Simulation summary

Task: estimate the the RPA on the volume (on PBEsol's orbitals) result for dicesium disulfide (Cs2S2) in Immm, orthorhombic.
Answer: equilibrium volume V0 within the random phase approximation (RPA) 41.91 A^3/atom
As measured, it has a volume of 43.97 Å³/atom (diffraction).

Q: What does the RPA on the volume (on PBEsol's orbitals) give for 4H-silicon carbide in P6_3mc, hexagonal?
A: The equilibrium volume V0 within the random phase approximation (RPA) is 10.44 A^3/atom.
Measurements on SiC (24-layer polytype, R3m) find a volume of 10.37 Å³/atom (diffraction).

Task: estimate the the RPA on the volume (on PBEsol's orbitals) result for sodium beryllium arsenide (NaBeAs) in P4/nmm, tetragonal.
Answer: equilibrium volume V0 within the random phase approximation (RPA) 17.29 A^3/atom
In the lab, NaBeAs (P63/mmc) shows a volume of 18.85 Å³/atom (diffraction).

Task: estimate the the RPA on the volume (on PBEsol's orbitals) result for Li5PO in C2/m.
Answer: equilibrium volume V0 within the random phase approximation (RPA) 11.64 A^3/atom

Q: What does the RPA on the volume (on PBEsol's orbitals) give for B1 barium oxide?
A: The equilibrium volume V0 within the random phase approximation (RPA) is 21.23 A^3/atom.

Task: estimate the the RPA on the volume (on PBEsol's orbitals) result for jadeite (NaAlSi2O6) in C2/c, monoclinic.
Answer: equilibrium volume V0 within the random phase approximation (RPA) 10.17 A^3/atom
Measurements on it find a volume of 10.04 Å³/atom (213 K, diffraction).

Task: estimate the the RPA on the volume (on PBEsol's orbitals) result for NaBi(BO3)2 in R-3, rhombohedral.
Answer: equilibrium volume V0 within the random phase approximation (RPA) 11.35 A^3/atom

Q: What does the RPA on the volume (on PBEsol's orbitals) give for potassium lithium fluoride (KLi2F3) in Immm, orthorhombic?
A: The equilibrium volume V0 within the random phase approximation (RPA) is 11.49 A^3/atom.

Q: What does the RPA on the volume (on PBEsol's orbitals) give for Rb2MgBr2Cl2 in I4/mmm, tetragonal?
A: The equilibrium volume V0 within the random phase approximation (RPA) is 29.87 A^3/atom.

Q: What does the RPA on the volume (on PBEsol's orbitals) give for open-framework silicon (Si24) in Cmcm, orthorhombic?
A: The equilibrium volume V0 within the random phase approximation (RPA) is 21.76 A^3/atom.
Measurements on Si (Fd-3m) find a volume of 20.02 Å³/atom (diffraction).

Task: estimate the the RPA on the volume (on PBEsol's orbitals) result for francium cesium telluride (Fr2CsTe2) in R-3m, rhombohedral.
Answer: equilibrium volume V0 within the random phase approximation (RPA) 52.47 A^3/atom

Task: estimate the the RPA on the volume (on PBEsol's orbitals) result for beryllium palladium sulfide (Be2PdS3) in P4_2/mmc, tetragonal.
Answer: equilibrium volume V0 within the random phase approximation (RPA) 15.69 A^3/atom